Q: What does r2SCAN+rVV10 give for EuCd2Sb2 in P-3m1?
A: The volume is 29.3 Å^3/atom.

Task: estimate the DFT (PBE) result for NiTi2 in #70.
Answer: volume 15.0 Å^3/atom
Experimentally, NiTi2 (Fd-3m) has a volume of 14.94 Å³/atom (diffraction).

Q: What does DFT (PBE) give for Ag2CuAl2 in Immm?
A: The volume is 15.9 Å^3/atom.

Q: What does DFT (PBE) give for PtRe3Ta4 in #229?
A: The volume is 16.6 Å^3/atom.

Task: estimate the DFT (PBEsol) result for CuAlTe2 (copper aluminum telluride) in #156 (biaxial ε∥ = -3%, (0001) plane).
Answer: volume 25.9 Å^3/atom

Task: estimate the DFT (PBEsol) result for monoclinic hafnium dioxide (remark: doubtful).
Answer: volume 11.3 Å^3/atom
Experimentally, it has a volume of 11.53 Å³/atom (diffraction).

Task: estimate the r2SCAN meta-GGA result for CsO2Rh in #12.
Answer: volume 23.4 Å^3/atom

Task: estimate the r2SCAN+rVV10 result for Cl4Cs2F2V in #12.
Answer: volume 27.4 Å^3/atom

Task: estimate the DFT (PBE) result for rock-salt yttrium monosulphide.
Answer: volume 21.1 Å^3/atom
Experimentally, YS (Fm-3m) has a volume of 20.65 Å³/atom (diffraction).

Q: What does DFT-LDA give for AgTa2 in #164?
A: The volume is 17.0 Å^3/atom.

Task: estimate the r2SCAN+rVV10 result for KPSn in #166.
Answer: volume 29.0 Å^3/atom

Q: What does PET-MAD-S 1.6 (machine-learned potential) give for rutile stannic oxide (biaxial ε∥ = -2.4%, (001) plane)?
A: The volume is 11.7 Å^3/atom.
Experiment gives unstrained SnO2 (P42/mnm) a volume of 11.97 Å³/atom (diffraction).

Q: What does r2SCAN meta-GGA give for HNb2Te6W in #8?
A: The volume is 25.2 Å^3/atom.

Task: estimate the PET-OMAD-S (machine-learned potential) result for Ga2AlN3 in P3m1.
Answer: volume 11.1 Å^3/atom

Q: What does DFT (PBEsol) give for Fe2Pt in #155?
A: The volume is 13.0 Å^3/atom.

Q: What does PET-OMAD-S (machine-learned potential) give for CaF2 (calcium difluoride) in #225 (8 GPa)?
A: The volume is 12.3 Å^3/atom.
As measured, CaF2 (Fm-3m) at ambient pressure has a volume of 13.59 Å³/atom (diffraction).